Calculated properties

Crystal, Space group, Case, Method, Remark, Result, expt.
ZnTeO4, F-43m, -, the RPA on the bulk modulus (on r2SCAN's orbitals), -, RPA bulk modulus 62.8 GPa, -
cubic TiRuAl2, "F-43m, cubic", under biaxial strain of +0.75% in the (111) plane, r2SCAN meta-GGA, -, volume 14.5 Å³ per atom, -
Mg2OsRuO8, P2, -, HSE03, -, net magnetization 0.17 μ_B/atom, -
LaYAl2O6, P4/mmm, 1 + 1 superlattice, rSCAN, -, volume 10.4 Å³ per atom, -
TiN(001)/SiO2(0001) (quartz type) interface, -, -, r2SCAN+rVV10, this method failed a lab check: a work of adhesion's change between two substrates, separation work 0.35 J m-2; work of adhesion (limited to the metal's work of cohesion) 0.35 J m-2; Young contact angle θY 144 deg, -
orthorhombic ZnMnAlS4, "Imma, orthorhombic", -, r2SCAN meta-GGA, -, Zn RMS displacement per axis at 0 K 0.046 Å; Mn RMS displacement per axis at 0 K 0.044 Å; Al RMS displacement per axis at 0 K 0.053 Å; S RMS displacement per axis at 0 K 0.050 Å, -
CaMgAsH, P4/nmm, -, PET-OMAD-S (machine-learned potential), -, frequency of the lowest Γ-point optical mode (negative values denote imaginary frequencies) 101.0 cm^-1, -
trigonal SnPtS2Se2, "P-3m1, trigonal", under biaxial strain of -2% in the (0001) plane, r2SCAN+D3(BJ), -, lattice constant a 3.613 Å; unit-cell parameter c 11.77 Å; mass per unit volume 6.686 g/cm^3; mean distance to the closest neighbouring atom 2.524 Å; d_min(Pt–first shell) 2.491 Å; longest center-to-vertex distance in the Pt coordination polyhedron 2.491 Å, -
1T-TiSe2, -, -, r2SCAN+rVV10, -, theoretical band-gap energy 0.00 eV, band gap = 0.07 eV
cubic Ag7Ge, "Fm-3m, cubic", -, r2SCAN meta-GGA, -, mean atoms-in-molecules (AIM) basin volume for Ag 17.2 Å³; mean atoms-in-molecules (AIM) basin volume for Ge 17.8 Å³, -
ScZr2Mn, I4/mmm, -, r2SCAN meta-GGA, -, formation enthalpy 0.03 eV atom⁻¹, -
LiSr2Co2N3, C2/c, -, HSE06 hybrid DFT, -, theoretical band-gap energy 1.91 eV, -
monoclinic RbCu(OH)4, "C2/m, monoclinic", -, HSE06 hybrid DFT, -, theoretical band-gap energy 3.19 eV, -
AcCrSbO6, Cc, -, r2SCAN+U, -, hole effective mass at 26° from the normal to the bc plane 4.4 mₑ; effective hole mass parallel to b 9.5 mₑ; effective hole mass mh parallel to [10−1] 12 mₑ, -
Nb2CuC, P63/mmc, -, SevenNet-l3i5 (machine-learned potential), -, volume 14.4 Å³ per atom, -
triclinic BaFe(SeO4)2, "P-1, triclinic", T = 300 K, r2SCAN+U, -, percentage ratio of third-order to harmonic forces under classical thermal sampling 16; percentage contribution of four-phonon processes to the scattering of heat-carrying phonons 10; percentage contribution of tunneling to thermal conductivity 15, -
cubic Ba2HfTaO6, "Fm-3m, cubic", -, DFT-LDA, -, volume 13.6 Å³ per atom, -
cubic Co2BeSi, "Fm-3m, cubic", -, r2SCAN meta-GGA, -, mass per unit volume 6.85 g/cm^3; energy relative to the most stable decomposition products -53 meV/atom; cohesive energy per atom 4.98 eV atom⁻¹; electronic DOS g(EF) 0.28 per eV per atom, -
monoclinic CdPb3Sn2Se4Te2, "C2, monoclinic", -, HSE12s, doubtful: the cell and its end members may not have kept one structure, Pb2SnSe2Te–Cd2SnSe2Te mixing energy (Immm endmembers as reference) 3.626 meV/atom, -
cubic Au3NbTe4, "P-43m, cubic", positive charge carriers (holes), r2SCAN+SOC, "The undoped crystal's own electrons and holes change the coefficient by 10 μV/K or more up to 10¹⁸ per cm³ at 900 K, and the second set's often at heavier doping and lower temperature too. Those values hang on the gap, and on giving electrons and holes the same relaxation time. r2SCAN usually makes a gap too narrow. HSE06 gives these bands a gap of 1.46 eV", maximum PF/τ at 300 K 11 ×10¹⁰ W/(m K² s); maximum PF/τ at 600 K 32 ×10¹⁰ W/(m K² s); maximum PF/τ at 900 K 53 ×10¹⁰ W/(m K² s), -
Pm-3m Ni3Si(110)/F-43m AlAs(110), -, -, r2SCAN+rVV10, -, shortest distance across the interface 2.25 Å; interface dipole potential -0.41 eV, -
monoclinic V2Zn, "P21/m, monoclinic", -, r2SCAN meta-GGA, -, MFA critical temperature Tc 462 K; bandwidth of the spin-wave dispersion 275 meV, -
orthorhombic Zr4IrC2, "Cmcm, orthorhombic", -, r2SCAN meta-GGA, -, Vzz at the C nucleus 0.16 ×10²¹ V/m², -
tetragonal La5Pd2Au, "I4/mcm, tetragonal", "neutral missing La atom (V_{La}) (12-fold site), 32 atoms/cell", HSE12s, -, density of states within about 0.4 eV of the Fermi energy 0.959 states/eV per atom, -
YbOsB4, Pbam, -, r2SCAN meta-GGA, -, formation enthalpy -0.58 eV atom⁻¹, -
scheelite-type HfSiO4, I41/a, -2.4% biaxial strain in the (110) plane, GGA-PBEsol, -, frequency of the lowest Γ-point optical mode (negative values denote imaginary frequencies) 149.9 cm^-1; ⟨ε∞⟩ 4.371; direction-averaged n(0) 2.091, unstrained HfSiO4 (phase not stated): electronic permittivity = 3.8
CuAl2AsSe2, I-4m2, (100) surface, r2SCAN+rVV10, -, semilocal ionisation potential IP = E_vac − EV 5.11 eV; surface χ (semilocal DFT) 3.89 eV, -
TlSr2RuO6, C2/m, -, HSE06 hybrid DFT, -, theoretical direct band gap 1.91 eV, -
Ca3Ga2O6, I4/mmm, -1% uniaxial strain along [100], r2SCAN meta-GGA, -, median ħω of optical transitions 9.102 eV; E(ε) − E(0) 0.161 meV/atom; uniaxial tensile stress (negative in compression) -0.365 GPa, -
monoclinic SrP3, "C2/m, monoclinic", "substitutional As on the P site (As_{P}), Wyckoff position 8j (0.15, 0.25, 0.99), chemical potential limit giving the lowest defect formation energy", r2SCAN with HSE06 band edges, -, midgap formation energy 0.07 eV, -
monoclinic Ca4Fe9O17, "C2, monoclinic", -, r2SCAN meta-GGA, -, formation enthalpy -2.10 eV atom⁻¹, -
hexagonal NiAg2Sn3, "P63/mmc, hexagonal", "(0001) face, treated as non-magnetic", r2SCAN+rVV10, -, specific surface energy 0.90 J m-2, -